Simulation summary

When rock-salt ScP is calculated with DFT-LDA, the cell volume per atom is 18 Å^3/atom. In experiments on it, the volume is 18.74 Å³/atom (diffraction).

We ran rev-vdW-DF2 on Ge4 S1 Se1 Te2 (space group Cm, monoclinic) and found that its net spin moment is 0.0 μB per atom.

We ran r2SCAN+rVV10 on Ba2 I5 Li1 (space group I4/mcm, tetragonal) and found that its cell volume per atom is 46 Å^3/atom.

We ran r2SCAN+D3(BJ) on a sheet of Bi2Te3 (space group R-3m) (2 layers) (remark: doubtful: it includes the strain energy of another functional's geometry) and found that its cleaving energy is 0.3 J/m^2.

We ran r2SCAN meta-GGA on H3 La1 Rh1 (space group Pm-3m, cubic) and found that its electrical resistivity due to phonon scattering at 300 K in the direction of highest conductivity, calculated with r²SCAN is 18.06 uOhm cm, its maximum-to-minimum directional resistivity ratio from the r²SCAN functional is 1, its phonon-limited resistivity at 77 K from the Ziman formula (r2SCAN) is 3.13 uOhm cm, its phonon-limited temperature coefficient of resistivity α (300 K) is 0.45 % per K, its Drude momentum relaxation time at T = 300 K calculated with r²SCAN is 8.2 fs and its ħω_p (r²SCAN) is 5.74 eV.

We ran r2SCAN+rVV10 on Cd1 F6 Zr1 (space group R-3, rhombohedral) and found that its cell volume per atom is 15 Å^3/atom.

When As1 Li1 Nb1 Si1 (space group P4/nmm, tetragonal) is calculated with linear response in PBEsol, the electron-phonon coupling constant is 0.37.

When defect chalcopyrite CdAl₂S₄ (space group I-4, tetragonal) is calculated with r2SCAN meta-GGA, the cell volume per atom is 23 Å^3/atom. Measurements on it find a volume of 22.82 Å³/atom (diffraction).

When orthorhombic InVO₄ is calculated with r2SCAN+U, the net spin moment is 0.0 μB per atom.

When Ag1 Na1 Te1 (space group F-43m, cubic) is calculated with HSEsol, the net spin moment is 0.0 μB per atom.

We ran G0W0 from r2SCAN on Cl4 Hg1 Lu2 O2 (space group P-3m1, trigonal) (start: r²SCAN) and found that its minimum direct G0W0 band gap (r2SCAN starting point) is 4.54 eV and its direct QP gap minus fundamental QP gap (G_0W_0 from r2SCAN) is 0.00 eV.

We ran HSE (33% exact exchange) with charged-cell correction on Ga₂O₃ grown at 800 °C (anion share 1) with Mg at a doping level of 10^15 cm⁻³ and found that its acceptor level above the valence band maximum is 1.25 eV.

We ran r2SCAN meta-GGA on TlPdPS4 (space group I4/mcm) and found that its electronic dielectric constant is 5.60.

When the (001) N3 Nb1 Ti2 surface (space group I4/mmm, tetragonal) (19.2 Å film) is calculated with DFT (PBEsol), the γ_surf is 1.6 J/m^2.

We ran DFT (PBE) on As2 Cs1 Fe1 Ru1 (space group P4/nmm, tetragonal) and found that its largest local moment is 2.10 μ_B, its volume magnetization μ_0M is 0.00 T, its abs((N_↑ − N_↓)/(N_↑ + N_↓)) at E_F is 0.0 % and its magnetic energy difference ΔE = E_other − E_FM (lowest-energy other order) is -109 meV per magnetic atom.

When Ni1 Si1 Ti1 (space group F-43m, cubic) is calculated with DFT (PBE), the frequency of the lowest Γ-point optical mode (negative values denote imaginary frequencies) is 292.8 1/cm.